We ran r²SCAN on Ca2MgIrO6 (P2_1/c) and found that its stiffness coefficient c44 is 92.9 GPa, its stiffness coefficient c55 is 76.4 GPa, its stiffness coefficient c66 is 78.0 GPa, its stiffness coefficient c15 is -4.2 GPa, its stiffness coefficient c25 is 0.6 GPa and its stiffness coefficient c35 is -1.7 GPa.
We ran r²SCAN on HfPt4Zn2Ga (P4/mmm) and found that its reflectivity (450 nm) is 48 %, its reflectivity (550 nm) is 50 %, its reflectivity (633 nm) is 52 % and its reflectivity (650 nm) is 52 %.
We ran r²SCAN on NbSnBi (Fddd) and found that its main component V_zz of the EFG tensor at Nb is -6.99 ×10²¹ V/m², its η_Q(Nb) is 0.86, its magnitude of the Nb quadrupole coupling constant is 54.1 MHz, its highest nuclear quadrupole resonance frequency of niobium is 8.45 MHz, its main component V_zz of the EFG tensor at Sn is -26.8 ×10²¹ V/m² and its η_Q(Sn) is 0.47.
We ran r²SCAN on InMg (P4/mmm) and found that its lowest q = 0 optical phonon frequency ν_opt (minus sign if imaginary) is 140.1 cm^-1.
We ran r2SCAN with HSE06 band edges on the oxygen vacancy in Ca2V2O7 (C2/m) (2c position, (x, y, z) = (0, 0, 0.5)) (remark: further charges may be stable) and found that its ZPL position for hole capture by a center of charge +1 is 3.41 eV, its relaxation energy E_rel (hole capture, initial charge +1) is 0.97 eV, its ⟨ħω⟩ (h⁺ capture, initial q = +1) is 83 meV, its Huang–Rhys factor S (lower bound, hole capture, q = +1) is 11.7, its classical NMP hole-capture barrier (initial charge state +1) is 1.53 eV and its peak emission energy E_em for hole capture at charge +1 (if radiative) is 2.44 eV.
Experimentally, BN (P63/mmc) has a band gap of 6.4 eV (hexagonal, approximate). We ran evGW0@r2SCAN on h-BN (P6_3/mmc) and found that its theoretical band gap E_g is 6.3 eV.
We ran HSE06 on K3CdNi2F9 (P-3m1) and found that its theoretical band gap E_g is 5.9 eV.
Experimentally, Mg2Si (CaF2 type, Fm-3m) has a linear thermal expansion coefficient of 14.8 10⁻⁶/K. Experimentally, Mg2Si (Fm-3m) has a linear thermal expansion coefficient of 11.5 10⁻⁶/K (300 K). When anticotunnite Mg2Si is calculated with r²SCAN, the thermal expansion coefficient along the a axis at 300 K is 24.0 ×10⁻⁶ K⁻¹, the α_b (300 K) is 16.8 ×10⁻⁶ K⁻¹ and the coefficient of thermal expansion (CTE) in the c direction at 300 K is 15.1 ×10⁻⁶ K⁻¹.
We ran r²SCAN on ScNbSi (I4/mmm) and found that its free-carrier plasma frequency is 3.38 eV, its root-mean-square Fermi velocity is 3.16 ×10⁵ m/s, its ρλ is 15.2 ×10⁻¹⁶ Ω m², its minimum plasma frequency is 2.36 eV, its ħω_p (max) is 3.79 eV and its product of bulk resistivity and mean free path (ρ_0λ) along the optimal axis is 12.2 ×10⁻¹⁶ Ω m².
We ran r2SCAN+rVV10 on the (10-2) surface of KHC2O4 (P2_1/c) (K termination above HCO3) and found that its filled surface-state level above E_v is 0.15 eV and its directionally averaged tensile surface stress is -0.1 N/m.
We ran LDA on C8H7BrO2 (P-1) (2 GPa) and found that its effective mass of electrons is 5.25 m₀.
We ran r2SCAN+rVV10 shifted to the HSE06 gap on RbDyZnTe3 (Cmcm) (remark: 4f levels left out) and found that its theoretical offset of the absorption onset above the band gap is 0.20 eV, its threshold energy for direct absorption of 10 per micrometer is 2.84 eV, its absorption coefficient at 589 nm from direct transitions is 0.0054 per μm and its maximum theoretical PV efficiency for a 0.5-micrometer-thick absorber (direct absorption only) is 15.0 %.
We ran r2SCAN+rVV10 shifted to the HSE06 gap on C14H12ClNO3 (P-1) and found that its index of refraction at 589 nm for light polarized 43° from the c-axis is 1.63, its index of refraction at 35° to the a-axis for a wavelength of 589 nm is 1.84 and its refractive index at 589 nm in a direction 33° from the b axis is 2.19.
We ran HSE06 on Sr6TeSe3S2 (C2/m) and found that its theoretical band gap E_g is 2.8 eV.
We ran r²SCAN on AgCuNp2O8 (P-1) and found that its splitting between the top valence band and the next same-spin band is 0.03 eV.
When KLiRuBr6 (P312) is calculated with r2SCAN+rVV10, the magnitude of the Li quadrupole coupling constant is 0.019 MHz, the highest nuclear quadrupole resonance frequency of lithium is 0.010 MHz, the main component V_zz of the EFG tensor at Ru is 19.9 ×10²¹ V/m², the η_Q(Ru) is 0.11, the magnitude of the Ru quadrupole coupling constant is 221 MHz and the highest nuclear quadrupole resonance frequency of ruthenium is 66.2 MHz.
We ran r²SCAN on AlB2-type NbB2 and found that its Drude plasma energy is 8.7 eV, its rms Fermi velocity √⟨v_F²⟩ is 0.89 ×10⁶ m/s, its logarithmic average phonon frequency ω_log is 30 meV, its Allen–Dynes root-mean-square phonon frequency ω_2 is 44 meV, its λ⟨ω²⟩ is 1500 meV² and its phonon energy at which the cumulative electron-phonon coupling λ(ω) reaches half its total is 25 meV.
When Cs3CdPu2S6 (C2/m) is calculated with HSE06, the theoretical minimum vertical gap between the valence and conduction bands is 0.22 eV.
When Mo2Te3Se (P-6m2) (at 600 K) is calculated with r2SCAN+rVV10, the cubic anharmonicity of the forces at classical thermal amplitudes as a percentage of the harmonic term is 19, the four-phonon scattering as a percentage of all scattering of heat-carrying phonons is 5 and the wave-like tunneling share of κ_L in percent is 1.
When Ca5YZn6 (Cmmm) is calculated with r²SCAN, the temperature coefficient of resistivity at 300 K is 0.35 % per K, the specific electrical resistance at 77 K is 5.0 μΩ-cm, the 8 nm wire resistivity at 300 K along the best of three axes is 39 μΩ-cm, the current-weighted MFP at 300 K is 5.8 nm, the Drude scattering time τ at 300 K is 8.6 fs and the κ_el at 300 K from the Wiedemann–Franz relation is 29 W/m·K.
We ran r2SCAN+rVV10 on CdAlSbSe (R3m) and found that its formation energy per atom is -0.5 eV/atom.
When MgNi2O3 (P-3m1) is calculated with r2SCAN+U, the effective mass of electrons is 2.00 m₀.
When Rb4LiI5 (R-3m) is calculated with r2SCAN+rVV10, the E(VB) − E(VB−1) is 0.06 eV.
When a germanium-on-magnesium antisite in MgGeAs2 (I-42d) is calculated with DD-RSH-CAM, the ZPL position for hole capture by a center of charge +1 is 0.93 eV, the relaxation energy E_rel (hole capture, initial charge +1) is 0.27 eV, the ⟨ħω⟩ (h⁺ capture, initial q = +1) is 22 meV, the Huang–Rhys factor S (lower bound, hole capture, q = +1) is 11.9, the classical NMP hole-capture barrier (initial charge state +1) is 0.42 eV and the peak emission energy E_em for hole capture at charge +1 (if radiative) is 0.67 eV.